When IrNaRb2O6 in Fm-3m, no. 225 is calculated with DFT (r2SCAN), the volume is 15.0 Å³ per atom. We ran PET-OMAD-S (machine-learned potential) on CaAl2Si2-type Mg2BaAs2 and found that its volume is 26.5 Å³ per atom. When MoCo in P4/mmm (+2% biaxial strain in the (001) plane) is calculated with BEEF-vdW, the volume is 13.3 Å³ per atom. We ran HSEsol on RuSrO3 in P2_1/m, no. 11 and found that its volume is 12.1 Å³ per atom. When RuSrO3 (Pnma) is measured, the volume is 12.08 Å³/atom (diffraction). When BiRuCa2O6 in C2/m, no. 12 is calculated with DFT (PBEsol), the volume is 13.3 Å³ per atom. When CaYRu2Si2 in P4mm is calculated with PET-OMat-S (machine-learned potential), the volume is 19.8 Å³ per atom. When AmAg3Se3 in R-3, no. 148 is calculated with DFT (r2SCAN), the volume is 24.3 Å³ per atom. We ran PET-OMAD-S (machine-learned potential) on BaSrTe2 in P4/mmm and found that its volume is 39.2 Å³ per atom. We ran BEEF-vdW on BiAsSe in C2/m, no. 12 (at 2 GPa) and found that its volume is 27.9 Å³ per atom. When ordered NaBr0.5I0.5 in R-3m, no. 166 is calculated with DFT (PBEsol), the volume is 29.2 Å³ per atom. When Cu2SnTe3 in Cm is calculated with DFT (r2SCAN), the volume is 28.7 Å³ per atom. When beta-AgI is calculated with r2SCAN+D4, the volume is 35.0 Å³ per atom. Measurements on AgI (P63mc) find a volume of 34.03 Å³/atom (diffraction). When TiVB4 in P6/mmm is calculated with DFT (r2SCAN), the volume is 8.1 Å³ per atom. When MnGeSe4 in P2/m (spins alternating (001) planes) is calculated with rev-vdW-DF2, the volume is 21.6 Å³ per atom. We ran DFT (r2SCAN) on Sc4CNSe2 in P2/m, no. 10 and found that its volume is 15.8 Å³ per atom. We ran DFT (r2SCAN) on ScGaAl2N4 in Pm (-1% biaxial strain in the (100) plane) and found that its volume is 11.5 Å³ per atom. When PdScGe in P-62m, no. 189 is calculated with DFT (PBEsol), the volume is 16.7 Å³ per atom. We ran DFT (PBEsol) on WIrCoCu in F-43m (at 4 GPa) and found that its volume is 12.9 Å³ per atom. We ran DFT (PBEsol) on ZnLiNaO2 in P3m1, no. 156 and found that its volume is 10.8 Å³ per atom. We ran DFT (r2SCAN) on NbYB3 in P2_1/m, no. 11 and found that its volume is 12.2 Å³ per atom. When BiAl2AsTe4 in P2/m, no. 10 is calculated with DFT (r2SCAN), the volume is 27.3 Å³ per atom. We ran DFT (r2SCAN) on MgS2 in Pa-3 and found that its volume is 18.9 Å³ per atom. When Np2HgBr6 in P-31m, no. 162 is calculated with r2SCAN+rVV10, the volume is 39.9 Å³ per atom. We ran r2SCAN+U on CrPO5H in P-1, no. 2 and found that its volume is 10.2 Å³ per atom. We ran DFT (r2SCAN) on SnNbTi2 in Ama2, no. 40 and found that its volume is 18.3 Å³ per atom. We ran DFT (r2SCAN) on Ti4W in C2/m, no. 12 and found that its volume is 16.8 Å³ per atom. We ran DFT (r2SCAN) on AlNi2Y in R-3m, no. 166 and found that its volume is 16.7 Å³ per atom. When niccolite (NiAs) (-1.5% biaxial strain in the (10-10) plane) is calculated with DFT (PBEsol), the volume is 13.7 Å³ per atom. When unstrained NiAs (P63/mmc) is measured, the volume is 14.07 Å³/atom (diffraction). When YCo3 in R-3m is calculated with MACE-MPA-0 (machine-learned potential), the volume is 14.6 Å³ per atom. In experiments on YCo3 (R-3m), the volume is 14.77 Å³/atom (diffraction). We ran DFT (r2SCAN) on TlScF6 in R-3, no. 148 and found that its volume is 15.0 Å³ per atom. We ran PET-OMat-S (machine-learned potential) on ZrS2 in Fd-3m, no. 227 and found that its volume is 23.9 Å³ per atom. We ran DFT (r2SCAN) on Cu2Mg Laves phase and found that its volume is 14.0 Å³ per atom. In experiments on it, the volume is 14.42 Å³/atom (diffraction).